First-principles data

a CaZrSiO5(110) slab in C2/c (terminated by O over CaSiO, O and O, from the bulk band edges) was studied in r2SCAN, where its conduction band minimum below the vacuum level equals 1.9 eV.
Within r2SCAN+U, thallium barium chromium fluoride (TlBa2Cr2F11) in I4/mmm is found to have a theoretical density of 4.92 g/cc and an energy relative to the most stable decomposition products of 10 meV/atom.
Within r2SCAN, Ti3Ni3Pt2 intermetallic in Pmmm is found to have an ε″ (interband, 0.5 eV) of 40, an ε″ (interband, 0.75 eV) of 43, an ε″ (interband, 1 eV) of 43, an ε″ (interband, 1.25 eV) of 42, an ε″ (interband, 1.5 eV) of 33 and an ε″ (interband, 2 eV) of 32.
Within r2SCAN+rVV10, nickel vanadium selenide (NiVSe4) in P2/m is found to have a Ni 3d contribution to N(EF) in states per eV per Ni atom of 0.20, a V 3d contribution to N(EF) in states per eV per V atom of 0.76 and a Se 4p contribution to N(EF) in states per eV per Se atom of 0.31.
NaPd6Si4 in P-6m2 was studied in r2SCAN, where its mean Bader effective charge QB of Na equals 0.82 e, its mean Bader effective charge QB of Pd equals -0.53 e and its mean Bader effective charge QB of Si equals 0.59 e.
Co3RuAl4 intermetallic in P4/mmm was studied in r2SCAN, where its optical dielectric constant (imaginary part, 633 nm) equals 17.
Within r2SCAN+U, SrVO(PO4) in C2/c (at 600 K) is found to have a frequency ω at which the normalized cumulative κL reaches 50% of 98 cm-1 and a frequency ω at which the normalized cumulative κL reaches 90% of 623 cm-1.
HfVPt6 intermetallic in P4/mmm was studied in r2SCAN, where its second-order elastic constant C11 equals 352 GPa, its second-order elastic constant C12 equals 199 GPa, its second-order elastic constant C13 equals 195 GPa, its second-order elastic constant C33 equals 356 GPa, its second-order elastic constant C44 equals 135 GPa and its second-order elastic constant C66 equals 141 GPa.
NaZn(CO3)2 in R-3 was studied in r2SCAN, where its shortest C–O bond length equals 1.28 Å, its shortest Zn–O bond length equals 2.08 Å and its shortest Na–O bond length equals 2.37 Å.
Within r2SCAN+U, Sr4CrTaO8 in Cmmm (at 600 K) is found to have a frequency at which the normalised accumulated lattice thermal conductivity for 100 nm crystallites reaches 50% of 103 cm-1 and a frequency at which the normalised accumulated lattice thermal conductivity for 100 nm crystallites reaches 90% of 430 cm-1.
scandium palladium boride (Sc2Pd6B) in R-3m was studied in r2SCAN, where its net spin moment equals 0.0 Bohr magnetons per atom.
Within EAM (force field), Au3Cu7 in C2/m is found to have a mean atomic volume of 13 A^3/atom.
Within MACE-MPA-0 (machine-learned potential), ordered Sn0.5Ge0.2Si0.3 in Imm2 (-0.8% biaxial strain in the (100) plane) is found to have a mean atomic volume of 28 A^3/atom.
A dilute Pd impurity in permingeatite (Cu3SbSe4) was studied in r2SCAN (remark: it replaces Sb; with a chemical potential of -0.5 eV for the replaced atom), where its solution energy relative to the elemental solute equals -0.14 eV.
Pd5Au6 in Cmmm was studied in r2SCAN, where its unscreened free-electron (Drude) plasma energy equals 4.84 eV, its lowest bare plasma energy over all polarisations equals 4.60 eV, its plasmonic quality factor −ε1/ε2 at 633 nm equals 0.41, its solar absorptance of an opaque sample equals 36 %, its visible light transmittance of a 10 nm film equals 29 % and its hyperbolic window width equals 0.00 eV.
Within r2SCAN+rVV10, MgP4O6Cl10 in P-1 is found to have a bulk elastic modulus of 10 GPa.
Within r2SCAN, platinum aluminum germanide (PtAl4Ge5) in Cmcm is found to have a mean atomic volume of 20 A^3/atom.
Within r2SCAN, Ca4Mg intermetallic in C2/m is found to have a shear modulus μ of 7.5 GPa, a modulus of elasticity of 20.0 GPa, a Poisson's ratio (μ) of 0.33, a theoretical density of 1.58 g/cc, a bulk modulus under hydrostatic loading of 20.2 GPa and an elastic anisotropy (universal index) of 19.
non-crystalline (Al2O3)0.385(SiO2)0.462(Y2O3)0.154 was studied in r2SCAN+rVV10 (remark: a learned potential made the glass; this method failed its lab check; its conductivities tend to be low), where its harmonic (Allen-Feldman) thermal conductivity at 600 K equals 1.12 W/(m·K).
Within r2SCAN, the (12-32) face of lanthanum bismuth oxide (LaBiO3) in R3c is found to have a surface energy per unit area of 0.7 J/m^2.
Li2MnGeCl6 in R3 was studied in HSE06, where its max abs(m) in Mn atomic spheres equals 4.49 μB.
Ca2Rh6B in Fm-3m was studied in r2SCAN, where its mean Bader effective charge QB of Ca equals 1.30 e, its mean Bader effective charge QB of Rh equals -0.45 e and its mean Bader effective charge QB of B equals 0.08 e.
A neutral Al-on-B antisite defect (Al_B) (site 1 of 3) in Ga3Al2B3P8 in P222 (32-atom cell, from the pure elements) was studied in HSE06 (remark: doubtful: it includes the strain energy of another functional's geometry), where its E_form equals -1.9 eV.
V4GaC2Sb in P-6m2 was studied in r2SCAN, where its optical absorption per unit volume of a small spherical particle in water between 400 and 700 nm equals 15 μm²/μm³ and its optical absorption per unit volume of a small spherical particle in water between 700 and 1350 nm equals 4.9 μm²/μm³.
Within r2SCAN+rVV10, the orthorhombic BaSiO3(001)/monoclinic Ga2O3(100) interface is found to have a work of separation W_sep of 1.08 J/m^2, a shortest interatomic distance across the interface of 1.93 Å and an interface dipole Δ of -1.85 eV.
copper scandium nitride (CuSc4N3) in P6_3/mmc was studied in r2SCAN, where its second-order elastic constant C11 equals 311 GPa, its second-order elastic constant C12 equals 88.7 GPa, its second-order elastic constant C13 equals 70.9 GPa, its second-order elastic constant C33 equals 256 GPa and its second-order elastic constant C44 equals 70.3 GPa.
Within r2SCAN+rVV10, scandium sulfide (Sc2S5) in P-1 is found to have a net spin moment of 0.0 Bohr magnetons per atom.
Si on Al's site in Bi2Al4O9 in Pbam (site 4h at 0.15 0.66 0.5, in the growth that favours it most) was studied in r2SCAN with HSE06 band edges (remark: further charges may be stable), where its formation energy at the VBM for charge state +1 equals -2.27 eV, its formation energy at the VBM for charge state 0 equals 1.21 eV and its formation energy at the VBM for charge state -1 equals 5.63 eV.
Within r2SCAN+rVV10, the cubic La(100)/orthorhombic HfGe2(010) interface is found to have a work of separation W_sep of 3.00 J/m^2, a shortest interatomic distance across the interface of 3.11 Å and a work function of La minus that of HfGe2 of -2.43 eV.
C4H10N4O2 in P-1 (at 2 GPa) was studied in HSE06+D3, where its unit cell dimension a equals 4.934 Å, its b-axis length equals 7.652 Å, its lattice parameter c equals 8.640 Å, its theoretical density equals 1.618 g/cc, its mean NN distance equals 1.086 Å and its shortest N–X distance (X in the first shell) equals 1.007 Å. In the lab, C4H10N4O2 (P-1) shows a = 5.112, b = 7.944, c = 9.247 Å (295 K, X-ray diffraction, on the paper's own axes).
the cubic BaMoO3(100)/cubic TiC(100) interface, lattice match 2 was studied in r2SCAN+rVV10, where its work of separation W_sep equals 1.68 J/m^2, its shortest interatomic distance across the interface equals 2.10 Å and its work function of BaMoO3 minus that of TiC equals -1.66 eV.
Within r2SCAN, MoIr5 intermetallic in Cmmm is found to have an average Bader volume of Mo of 11.3 Å3 and an average Bader volume of Ir of 15.0 Å3.